First-principles data

Calculations on monoclinic O6PuScSr2 [P21/c] with DFT (r2SCAN) yield a magnetic moment per atom of 0.30 Bohr magnetons per atom.
With hybrid DFT (HSE06), we obtain for tetragonal perovskite O3RuSr [I4/mcm] (-0.5% biaxial strain in the (110) plane) a magnetic moment per atom of 0.40 Bohr magnetons per atom. Experiment gives O3RuSr (Pnma) a net moment of 0.324 μB/atom (roughly, extrapolated to 0 K, by SQUID magnetometry, on a single crystal).
With DFT (r2SCAN), we obtain for orthorhombic Fe5GdP3 [Pnma] a magnetic moment per atom of 0.00 Bohr magnetons per atom.
Calculations on orthorhombic BaBiF7Sn [P212121] with r2SCAN+rVV10 yield a magnetic moment per atom of 0.00 Bohr magnetons per atom.
With DFT (r2SCAN), we obtain for HfZrMnFe [F-43m] a magnetic moment per atom of 0.94 Bohr magnetons per atom.
With r2SCAN+U, we obtain for rhombohedral In3O6V [R-3] a magnetic moment per atom of 0.20 Bohr magnetons per atom.
With WC, we obtain for a (11-20) slab of rhombohedral CCr2 [R-3m] (6.9 Å film) a magnetic moment per atom of 0.36 Bohr magnetons per atom.
With r2SCAN+rVV10, we obtain for rhombohedral Ce3InK4Se8 [R-3m] a magnetic moment per atom of 0.18 Bohr magnetons per atom.
With DFT (r2SCAN), we obtain for TiNbCo [Cmcm] a magnetic moment per atom of 0.30 Bohr magnetons per atom.
Calculations on tetragonal GdRbTe4 [P4/nbm] with r2SCAN+rVV10 yield a magnetic moment per atom of 0.00 Bohr magnetons per atom.
Calculations on triclinic Cr3O9Sr4 [P1] with r2SCAN+U yield a magnetic moment per atom of 0.00 Bohr magnetons per atom.
With DFT (r2SCAN), we obtain for cubic Co6La12Pt [Im-3] a magnetic moment per atom of 0.00 Bohr magnetons per atom.
Calculations on antiperovskite AlCGd3 (-3.6% biaxial strain in the (001) plane, other dimensions held) with HSEsol yield a magnetic moment per atom of 4.24 Bohr magnetons per atom.
With DFT-PBEsol, we obtain for orthorhombic Ag11Sr3 [Immm] a magnetic moment per atom of 0.00 Bohr magnetons per atom.
With DFT (r2SCAN), we obtain for monoclinic Fe3Ni4Zr2 [C2/m] a magnetic moment per atom of 0.86 Bohr magnetons per atom.
With DFT (r2SCAN), we obtain for monoclinic BiO6OsSr2 [C2/m] a magnetic moment per atom of 0.00 Bohr magnetons per atom.
Calculations on rhombohedral O11P3RuSi [R-3c] with DFT (r2SCAN) yield a magnetic moment per atom of 0.00 Bohr magnetons per atom.
With DFT (r2SCAN), we obtain for K2CaPu3O12 [C2/m] a magnetic moment per atom of 0.22 Bohr magnetons per atom.
With DFT (r2SCAN), we obtain for tetragonal AsCuMn a magnetic moment per atom of 0.00 Bohr magnetons per atom.
With r2SCAN+U, we obtain for Sr4Mn2O7 [P21/c] a magnetic moment per atom of 0.00 Bohr magnetons per atom.
Calculations on orthorhombic Be2N3P [Cmc21] with r2SCAN+rVV10 yield a magnetic moment per atom of 0.00 Bohr magnetons per atom.
With r2SCAN+U, we obtain for KSr2PuO5 [Immm] a magnetic moment per atom of 0.00 Bohr magnetons per atom.
Calculations on CeCuOTe [P4/nmm] with PBEsol+SOC yield a magnetic moment per atom of 0.24 Bohr magnetons per atom.
Calculations on Ba8Pd2Ag [C2/m] with DFT (r2SCAN) yield a magnetic moment per atom of 0.06 Bohr magnetons per atom.
Calculations on tetragonal Co2Ga2IrMn2Pd [P-4m2] (-1.2% biaxial strain in the (001) plane) with DFT-PBEsol yield a magnetic moment per atom of 1.13 Bohr magnetons per atom.
Calculations on tetragonal AlB2FeRh4Sc2 [P4/mbm] with DFT (r2SCAN) yield a magnetic moment per atom of 0.00 Bohr magnetons per atom.
Calculations on Mg3ZrPt4 [P4/mmm] with DFT (r2SCAN) yield a magnetic moment per atom of 0.00 Bohr magnetons per atom.
With r2SCAN+rVV10, we obtain for RbK3Pd2As2 [Pm] a magnetic moment per atom of 0.13 Bohr magnetons per atom.
Calculations on orthorhombic Ga2NiPd5 [Pbam] with DFT (r2SCAN) yield a magnetic moment per atom of 0.17 Bohr magnetons per atom.
With r2SCAN+rVV10, we obtain for monoclinic AsBa6Bi2Se [P21/c] a magnetic moment per atom of 0.10 Bohr magnetons per atom.
With optB88-vdW, we obtain for NiWO4 [P2/c] (+0.75% biaxial strain in the (010) plane) (remark: not the ground state) a magnetic moment per atom of 0.33 Bohr magnetons per atom.
With DFT (r2SCAN), we obtain for orthorhombic CoFeY [Imma] a magnetic moment per atom of 1.04 Bohr magnetons per atom.